Simulation summary

Pr2MnCoC2 [P42/mcm] was studied in r²SCAN, where its volume per atom equals 18 A^3/atom.
Within r²SCAN, Hf2SiO6 [P2/c] is found to have a volume per atom of 12 A^3/atom.
Within r²SCAN, magnetoplumbite-type calcium hexaluminate is found to have a volume per atom of 9 A^3/atom.
rhombohedral AlInO3 [R3m] (-2.4% biaxial strain in the (11-20) plane) was studied in GGA-PBEsol, where its volume per atom equals 11 A^3/atom.
cubic Cs6F2O8STe [F-43m] (-3% biaxial strain in the (111) plane) was studied in GGA-PBEsol, where its volume per atom equals 23 A^3/atom.
Pd3Au [I4/mmm] was studied in MACE-MPA-0 (machine-learned potential), where its volume per atom equals 16 A^3/atom.
Within MEAM (force field), tetragonal Co3Ni4 [I4/mmm] (+1.6% uniaxial strain along [001]) is found to have a volume per atom of 11 A^3/atom.
CaCo2SiAs [I4mm] was studied in r²SCAN, where its volume per atom equals 15 A^3/atom.
Within r²SCAN, orthorhombic CLuSiTc2 [Cmcm] is found to have a volume per atom of 15 A^3/atom.
monoclinic AlIn4N5 [Cm] was studied in HSE, where its volume per atom equals 14 A^3/atom.
Within r2SCAN+U, monoclinic CrO12V5 [C2] is found to have a volume per atom of 13 A^3/atom.
Within r²SCAN, orthorhombic AlAuY2 [Amm2] is found to have a volume per atom of 24 A^3/atom.
rhombohedral C3Nb5Ti [R3] was studied in PET-OMat-S (machine-learned potential), where its volume per atom equals 14 A^3/atom.
orthorhombic Cr4MoV3 [Pmmm] was studied in r²SCAN, where its volume per atom equals 13 A^3/atom.
Within r²SCAN, tetragonal CuF6LiSc [P42nm] is found to have a volume per atom of 11 A^3/atom.
Within r2SCAN+rVV10, Ca2LaN [P4/nmm] is found to have a volume per atom of 29 A^3/atom.
tetragonal nickel tantalate [P42/mnm] was studied in HSE, where its volume per atom equals 11 A^3/atom. In experiments on it, the volume is 11.33 Å³/atom (diffraction).
tetragonal CN3Ti3W [P4/mmm] was studied in mBEEF, where its volume per atom equals 10 A^3/atom.
Within r²SCAN, tetragonal AlIn2MnTi4 [P4/mmm] is found to have a volume per atom of 18 A^3/atom.
Within r²SCAN, tetragonal Pd2PtTl [P4/mmm] is found to have a volume per atom of 17 A^3/atom.
orthorhombic AgH2I4Rb [I222] was studied in r²SCAN, where its volume per atom equals 35 A^3/atom.
Within Stillinger-Weber (force field), monoclinic Hg5S3Se2 [Cm] is found to have a volume per atom of 26 A^3/atom.
orthorhombic In2PbS4 [Pnma] was studied in r²SCAN, where its volume per atom equals 23 A^3/atom. In the lab, it shows a volume of 22.13 Å³/atom (diffraction).
tetragonal AgCuGa2La [I-4m2] was studied in GGA-PBEsol, where its volume per atom equals 19 A^3/atom.
Within HSE, Ba2DyBiO6 [R-3] is found to have a volume per atom of 16 A^3/atom. Measurements on Ba2DyBiO6 (Fm-3m) find a volume of 15.81 Å³/atom (diffraction).
Co4Al3Sn [P4/mmm] was studied in LDA, where its volume per atom equals 12 A^3/atom.
Within r²SCAN, trigonal rubidium lutetium double phosphate [P-3m1] is found to have a volume per atom of 16 A^3/atom.
Within r2SCAN+D3(BJ), C6H14N2 [P21/c] (+0.75% biaxial strain in the (001) plane) is found to have a volume per atom of 8 A^3/atom. In the lab, unstrained C6H14N2 (P21/c) shows a volume of 8.18 Å³/atom (220 K, diffraction).
Rb3Pd9Ge4Si2 [Imma] was studied in r²SCAN, where its volume per atom equals 19 A^3/atom.
Within SCAN+rVV10, tetragonal AlC2Hf2InSc4 [I4/mmm] is found to have a volume per atom of 18 A^3/atom.
Within r²SCAN, orthorhombic GaGeLi3O5 [Pna21] is found to have a volume per atom of 11 A^3/atom.
Within BEEF-vdW, orthorhombic B4Co2Ta [Immm] is found to have a volume per atom of 9 A^3/atom.